Measured properties

Q: What volume of the unit cell has been measured for Li2MnO2 (P-3m1, Z = 1, diffraction)?
A: 46.88 Å³.

Task: give the experimental result for YFe2 (Fd-3m, Z = 8).
Answer: volume of the unit cell 398.7 Å³